DFT results

Task: estimate the r2SCAN result for Au1 I2 K3 (space group I4/mmm, no. 139).
Answer: conduction-band effective mass 0.65 m_0

Q: What does r2SCAN give for Fe5Ge7 (space group I4mm) (remark: doubtful)?
A: The magnetic moment per atom is 0.6 μB per atom.

Task: estimate the r2SCAN result for a stack with a mixed oxide of protactinium (75%) and lithium (25%) between amorphous SiO2 and amorphous HfO2 (remark: a learned potential made the glass).
Answer: V_th shift -0.381 V, increase in total thickness (Δd) 2.71 Å and energy per cation relative to the crystalline oxide -0.015 eV

Task: estimate the r2SCAN result for the (01-12) surface of Na2Mg(CO3)2 (space group R-3) (ending in O over Na).
Answer: filled surface-state position with respect to the VB maximum 0.52 eV and isotropic surface stress f (tensile positive) 1.2 N/m

Task: estimate the r2SCAN with spin–orbit coupling result for positive charge carriers (holes) in As2 P6 Sr5 (space group C2/m, no. 12) (remark: The undoped crystal's own electrons and holes change the coefficient by 10 μV/K or more up to 10¹⁸ per cm³ at 900 K, and the second set's often at heavier doping and lower temperature too. Those values hang on the gap, and on giving electrons and holes the same relaxation time. r2SCAN usually makes a gap too narrow. HSE06 gives these bands a gap of 1.70 eV).
Answer: peak relaxation-time-normalized power factor at 300 K 8.7 ×10¹⁰ W/(m K² s), peak relaxation-time-normalized power factor at 600 K 20 ×10¹⁰ W/(m K² s) and peak relaxation-time-normalized power factor at 900 K 27 ×10¹⁰ W/(m K² s)

Q: What does r2SCAN give for Fe1 Si1 V2 (space group Ama2, no. 40)?
A: The maximum spin moment within an atomic sphere is 1.73 Bohr magnetons and the energy of the most stable non-altermagnetic spin configuration with respect to the most stable altermagnetic one is -90 meV per magnetic atom.

Task: estimate the Boltzmann equation in PET-MAD, on a structure that the potential relaxed and DFT didn't result for LiCaAlSb2 (space group P3m1) (temperature: 300, grain: 50).
Answer: mean LTC at 300 K (phonon Boltzmann equation, machine-learned force field) 5.65 W/mK, largest eigenvalue of the κ_l tensor at 300 K (MLIP + BTE) 6.34 W/mK, lowest directional lattice thermal conductivity at 300 K from the Boltzmann transport equation with a machine-learning interatomic potential 4.27 W/mK, lattice thermal conductivity anisotropy ratio κ_max/κ_min at 300 K (BTE, machine-learned potential) 1.48, average lattice thermal conductivity without isotope scattering at 300 K from the Boltzmann transport equation with a machine-learned interatomic potential 5.75 W/mK and average phonon linewidth as a percentage of frequency at 300 K from a BTE calculation with a machine learning potential (MLP) 1.06 %

Q: What does r2SCAN give for Fe4 Lu1 Si2 (space group Pnnm, no. 58)?
A: The density ρ is 7.86 g cm⁻³, the cohesive energy E_c is 5.01 eV atom⁻¹ and the DOS at E_F is 0.419 per eV per atom.

Task: estimate the r2SCAN+rVV10 result for Ba4 Sb1 Te2 (space group I41/amd, no. 141).
Answer: saturation magnetisation μ_0M_s 0.035 T and spin polarization at the Fermi level 45 %

Q: What does r2SCAN give for Au2 Mg5 Sr1 (space group Immm, no. 71) (remark: metallic, and in good metals electrons carry most of the heat)?
A: The Pugh's ductility index (B/G) is 2.14, the speed of longitudinal sound waves is 3.80 km s⁻¹, the transverse acoustic velocity is 2.04 km s⁻¹, the average sound speed v_avg is 2.28 km s⁻¹, the Debye temperature T_D is 236 K and the minimum lattice thermal conductivity is 0.53 W/mK.

Task: estimate the r2SCAN+U result for Cr1 F6 Ga1 (space group R-3, no. 148).
Answer: linear pressure coefficient of E_g 70.4 meV/GPa, theoretical V(dE_g/dV) -2.62 eV, theoretical rate of change of the minimum vertical gap with the natural logarithm of volume -2.62 eV, normalized volume derivative of the magnetic moment, (V/M)(dM/dV) 0.00 and bulk modulus B 37.2 GPa

Q: What does HSE06 give for As1 Cl1 Se1 (space group P21/c, no. 14)?
A: The theoretical band gap E_g is 1.9 eV.

Task: estimate the rVV10 result for Pt1 S3 Se1 Ti1 (space group P3m1, no. 156) (+1.6% (0001) biaxial strain, out-of-plane dimension fixed).
Answer: lowest zone-center optical phonon frequency (negative if imaginary) 15.85 cm^-1

Task: estimate the HSE06 result for B1 C1 Co1 Sc1 (space group Pmm2, no. 25) (SL with (m, n) = (1, 1)).
Answer: DOS near E_F (about ±0.4 eV) 0.321 states/eV per atom, modulus of rigidity (Hill average) 48.24 GPa, polycrystalline Young's modulus (Hill) 132.0 GPa, isotropic Poisson ratio (VRH) 0.369, isotropic aggregate V_P 6.969 km s⁻¹ and S-wave velocity of the polycrystalline material 3.178 km s⁻¹

Task: estimate the r2SCAN result for Co1 Cu3 (space group Pmmm, no. 47).
Answer: lowest zone-center optical phonon frequency (negative if imaginary) 92.29 cm^-1

Task: estimate the r2SCAN result for Ca2YGa8 (space group Immm).
Answer: worst-axis resistivity scaling figure of merit ρ_0 × λ 85.0 ×10⁻¹⁶ Ω m²

Task: estimate the diffusion Monte Carlo on cohesion (with LDA's fixed nodes, against r2SCAN) result for Be2 S1 Se1 (space group P-4m2, no. 115).
Answer: change in cohesive energy on going from DFT to diffusion QMC -0.16 eV atom⁻¹

Q: What does r2SCAN give for Sr2RhO3 (space group Immm)?
A: The E above hull is 14 meV atom⁻¹, the cohesive energy E_c is 5.21 eV atom⁻¹ and the density ρ is 6.02 g cm⁻³.

Task: estimate the HSE06 result for the (10-17) surface of ilmenite-type ZnSnO3 (space group R-3) (ending in O over ZnO and SnO, from the bulk band edges).
Answer: E_vac − E_VBM 8.5 eV

Q: What does r2SCAN with spin–orbit coupling give for positive charge carriers (holes) in Ag1 Nb1 O6 Te1 (space group P-31c, no. 163) (remark: The undoped crystal's own electrons and holes change the coefficient by 10 μV/K or more up to 10¹⁸ per cm³ at 600 K and up to 10¹⁹ at 900 K, and the second set's often at heavier doping and lower temperature too. Those values, of which some even have their sign reversed, hang on the gap, and on giving electrons and holes the same relaxation time. r2SCAN usually makes a gap too narrow. HSE06 gives these bands a gap of 1.99 eV)?
A: The S (300 K, doping 1e+18 cm⁻³) is 680 μV K⁻¹, the S (300 K, doping 1e+19 cm⁻³) is 482 μV K⁻¹, the S (300 K, doping 1e+20 cm⁻³) is 288 μV K⁻¹ and the S (300 K, doping 1e+21 cm⁻³) is 122 μV K⁻¹.

Q: What does HSE06 give for Al2 S1 Se2 (space group I41md, no. 109) (ε_[110] = -2.4%, uniaxial)?
A: The a is 6.957 Å, the unit-cell parameter c is 11.28 Å, the density ρ is 2.971 g cm⁻³, the average nearest-neighbor distance is 2.286 Å, the shortest S–X distance (X in the first shell) is 2.202 Å and the longest S bond length in the first coordination shell is 2.202 Å.

Q: What does HSE06 give for the Ta_Y defect in YO glass (atomic ratio Y:O = 40:60) (mean across sites) (remark: this method missed its lab check; a learned potential made the glass; only 1 of 5 sites gave a value)?
A: The ε_vert(+1→0) − E_VBM is 5.37 eV and the unrelaxed charge transition level, energy below E_CBM, +1 → 0 in the +1 geometry is 0.04 eV.

Task: estimate the HSE06 with spin–orbit coupling result for positive charge carriers (holes) in Ca1 Ge1 O5 Zr1 (space group P-1, no. 2).
Answer: S (600 K, doping 1e+18 cm⁻³) 808 μV K⁻¹, S (600 K, doping 1e+19 cm⁻³) 609 μV K⁻¹, S (600 K, doping 1e+20 cm⁻³) 411 μV K⁻¹ and S (600 K, doping 1e+21 cm⁻³) 212 μV K⁻¹

Q: What does r2SCAN give for LaCu2O4 (space group I41/a)?
A: The single-axis rms displacement u_rms (La, 298 K) is 0.071 Å, the single-axis rms displacement u_rms (Cu, 298 K) is 0.071 Å and the single-axis rms displacement u_rms (O, 298 K) is 0.083 Å.

Task: estimate the r2SCAN+rVV10 result for C9H11N3O2S (space group P-1, no. 2).
Answer: main component V_zz of the EFG tensor at S 21.6 ×10²¹ V/m², S quadrupolar asymmetry parameter η_Q 0.37, magnitude of the S quadrupole coupling constant 36.3 MHz and maximum sulfur nuclear quadrupole resonance (NQR) frequency 18.5 MHz

Q: What does r2SCAN+rVV10 give for Na3Nd2TmTe6 (space group C2/m) (remark: 4f levels left out)?
A: The E above hull is 4 meV atom⁻¹, the density ρ is 5.59 g cm⁻³ and the formation energy with SOC is -1.550 eV atom⁻¹.

Task: estimate the r2SCAN with the coupling to phonons result for B4 Mo1 Ti1 (space group P6/mmm, no. 191) (spin-orbit: if heavy).
Answer: linear specific heat coefficient γ_el (r2SCAN, incl. any SOC correction) 8.79 mJ/(mol K²)

Task: estimate the r2SCAN result for Nb3Fe (space group Pm-3n).
Answer: niobium 4d density of states at the Fermi energy per eV per niobium atom 0.65 and iron 3d density of states at the Fermi energy per eV per iron atom 0.71

Q: What does r2SCAN+U give for C1 Cr1 Na1 O7 S1 (space group P21, no. 4)?
A: The magnitude of the Cr quadrupole coupling constant is 9.97 MHz, the maximum chromium nuclear quadrupole resonance (NQR) frequency is 5.19 MHz, the main component V_zz of the EFG tensor at C is 2.71 ×10²¹ V/m², the C quadrupolar asymmetry parameter η_Q is 0.59, the main component V_zz of the EFG tensor at S is 0.94 ×10²¹ V/m² and the S quadrupolar asymmetry parameter η_Q is 0.09.

Task: estimate the r2SCAN result for Cu1 Nb1 Ni1 (space group P-6m2, no. 187).
Answer: atomic volume 13 Å3/atom

Q: What does HSE06 give for positive charge carriers (holes) in rock salt thulium monobismuthide?
A: The S (900 K, doping 1e+18 cm⁻³) is -15 μV K⁻¹, the S (900 K, doping 1e+19 cm⁻³) is -15 μV K⁻¹, the S (900 K, doping 1e+20 cm⁻³) is -13 μV K⁻¹ and the S (900 K, doping 1e+21 cm⁻³) is 15 μV K⁻¹.

Q: What does HSE06 give for Al2 Ga1 N3 (space group P4/nmm, no. 129) (biaxially strained by +2.4% in the (110) plane)?
A: The theoretical band gap E_g is 3.1 eV.
When Al2 Ga1 N3 (alloy, P63mc) is measured, the band gap is 4.87 eV (film, optical transmittance and reflectance).